| compound | space group | case | measured | method | remark | result |
|---|---|---|---|---|---|---|
| KZn2(BO3)Cl2 | R32, No. 155 | - | - | r2SCAN | - | incompressibility 34 GPa |
| zircon-type TmPO$_4$ | - | - | - | PBE | - | frequency of the highest optical mode at Γ with LO–TO splitting 1144 cm-1 |
| Y6BiSe3S2 | C2/m | - | - | r2SCAN | - | Fermi-level density of states g(E$_F$) in the presence of SOC 0.44 per eV per atom |
| Sr2SeH2 | I4/mmm | +2.25% shear strain between [110] and [001] | - | PBEsol | - | strain energy 0.562 meV per atom; σ$_{shear}$ 0.412 GPa |
| LiSbF6 | Fm-3m | - | - | PBEsol | - | lowest optical phonon frequency at Γ (imaginary shown as negative) -49.83 cm-1 |
| BaScPd$_2$Ga$_2$ | P$\bar{3}$m1 | at the lattice parameters of BaYPd$_2$Ga$_2$ | - | r2SCAN | - | phonon contribution to the basal-plane electrical resistivity at 300 K 40.70 micro-ohm cm; ρ$_{ph}$(300 K) along c 252.2 micro-ohm cm; λ$_{ep}$ 0.659; mean free path of electrons at 300 K 3.042 nm |
| HfAsO$_4$F | C2/m | O-site Se (site 1 of 3), 1 of 16 replaced | - | r2SCAN | - | energy of substitution 3.33 eV |
| AuSi$_2$ | I4/mmm | - | - | PBEsol | - | average volume per atom 16.6 A^3/atom |
| SnMoTe$_4$ | Cm | - | - | optPBE-vdW | - | average volume per atom 30.1 A^3/atom |
| CoNb$_3$S$_6$ | P6$_3$22 | - | - | r2SCAN | - | S quadrupolar coupling magnitude 5.61 MHz; maximum sulfur nuclear quadrupole resonance (NQR) frequency 2.90 MHz |
| Rb$_2$Li$_2$ThO$_4$ | C2/m | - | - | r2SCAN | - | formation energy -2.46 eV/atom |
| CaPdN | P4$_2$/mmc | - | - | r2SCAN | - | incompressibility 104 GPa |
| ZrNiIr2 | P4/mmm | - | - | r2SCAN | - | average interband ε₂ between 800 and 2500 nm 39 |
| Tl$_2$HgPaBr$_6$ | P1 | - | - | r2SCAN+rVV10 shifted to the HSE06 gap | - | refractive index in the long-wavelength limit 1.97; high-frequency relative permittivity 3.89; n(589 nm) 2.03; long-wavelength Δn 0.071; birefringence Δn at 589 nm 0.082; Abbe value 25 |
| BaCo2Ga2 | Fddd | - | - | r2SCAN | - | bulk resistivity times mean free path along the axis where the product is largest 487 ×10⁻¹⁶ Ω m² |
| TiGeTe6 | C2/m | F on Te's site, site 4i at 0.35 0 0.98, in the growth that favours it most | - | r2SCAN+rVV10 with HSE06 band edges | further charges may be stable | formation energy with the Fermi level at midgap 1.89 eV |
| Ag$_2$CdSiSe$_3$S | Cm | Si-site Al, Δμ at the growth limit of lowest defect ΔH$_f$ | - | r2SCAN+rVV10 with HSE06 band edges | - | formation energy at the VBM for charge state 0 0.80 eV; formation energy at the VBM for charge state -1 0.91 eV |
| SrMgTiPt2 | I-4m2 | - | - | PET-OMat-S (machine-learned potential) | - | Hill-averaged shear modulus G$_H$ 30.62 GPa; VRH Young's modulus 81.92 GPa; C$_{11}$ 112.0 GPa; C$_{12}$ 63.95 GPa; C$_{13}$ 68.77 GPa; C$_{33}$ 134.8 GPa |
| MnPt$_2$Ga$_2$ | Pmmn | - | - | r2SCAN | - | bulk resistivity times mean free path along the axis where the product is largest 18.5 ×10⁻¹⁶ Ω m²; degree of transport spin polarisation 40 % |
| BaTcH$_9$ | P6$_3$/mmc | - | - | r2SCAN | - | effective mass of electrons 1.30 m_e |
| cubic perovskite SrFeO$_3$ | Pm$\bar{3}$m | - | ordered moment = 2.96 μB (cubic perovskite, single crystal, for Fe, 2 K, single-crystal neutron diffraction) | WC | - | DOS within ~0.4 eV of E$_F$ 0.233 states/eV per atom; degree of spin polarisation around E$_F$ -30.46 %; maximum site-projected spin moment 2.866 μ_B |
| ZnAlAsSe | R3m | Zn-site vacancy | - | r2SCAN with HSE06 band edges | further charges may be stable | no-phonon line energy for electron trapping by the defect in charge state -1 1.12 eV; relaxation energy E$_{rel}$ (electron capture, initial charge -1) 0.50 eV; average phonon energy ⟨ħω⟩ for electron trapping at a defect of charge -1 28 meV; Huang–Rhys factor S (lower bound, electron capture, q = -1) 17.9; classical barrier height E$_b$ for radiationless electron capture at defect charge -1 0.19 eV; PL band maximum ħω_max for radiative capture of a CBM electron in charge state -1 0.61 eV |
| (PH$_4$)Cl·3HF | R3 | - | - | r2SCAN+rVV10 | - | density 1.60 g/cm³; formation energy with respect to competing phases 44 meV per atom; cohesive energy (E$_{coh}$) 2.94 eV/atom |
| TiP$_2$S$_6$ | Fdd2 | - | - | r2SCAN+SOC | - | undoped Seebeck coefficient at 900 K 556 μV/K |
| LaReSi2 | Cmcm | - | - | SevenNet-0 (machine-learned potential) | - | lowest optical phonon frequency at Γ (imaginary shown as negative) 57.53 cm-1 |
| Mn$_6$Zn$_2$CN | P4/mmm | - | - | r2SCAN | metallic, and in good metals electrons carry most of the heat | B/G 1.49; longitudinal sound velocity 5.89 km/s; shear-wave speed c$_s$ 3.51 km/s; mean sound velocity v$_m$ 3.88 km/s; Debye characteristic temperature 498 K; theoretical minimum κ$_L$ 1.3 W/(m·K) |
| LaTiIr | P4/nmm | - | - | r2SCAN | - | incompressibility 102 GPa |
| Y$_2$W$_2$Si$_2$C | C2/m | - | - | r2SCAN | - | Fermi-level density of states g(E$_F$) in the presence of SOC 0.23 per eV per atom; cohesive energy E$_c$ including the spin-orbit interaction 6.35 eV/atom |
| InSb2Te4 | R-3m | - | - | optB86b-vdW | - | calculated energy band gap 0.00 eV |
| CH$_4$Bi$_2$O | P$\bar{4}$2$_1$m | P = 3 GPa | - | PBEsol+D3(BJ) | - | calculated energy band gap 0.00 eV |
| BSe | P-3m1 | - | - | rev-vdW-DF2 | without LO-TO splitting | ω$_{max}$(Γ) 1027 cm-1 |
| AlN | F-43m | Si on Al's site | AlN (P63mc): defect level below the conduction band = 200 meV (for Si, donor, activation energy, approximate); AlN (wurtzite, P63mc): defect level below the conduction band = 63.5 meV, or 0.0635 eV (for Si, donor, Al site, effective-mass-like neutral state, photoluminescence two-electron transitions) | HSE06 | - | charge-state transition level (+/0) referenced to the VBM 4.48 eV; charge-state transition level (+/0) under the CBM 0.08 eV |